Simulation summary

The (100) surface of CuBiSF2 in Cmcm (3.8 Å film) was studied in HSEsol, where its calculated smallest direct gap equals 3.719 eV.

Measurements on unstrained PbO (P4/nmm) find a smallest direct gap of 2.84 eV (300 K, optical absorption). α-PbO (+2% strain along the [110] axis, no transverse cell relaxation) was studied in PBE0-1/3, where its calculated smallest direct gap equals 4.413 eV.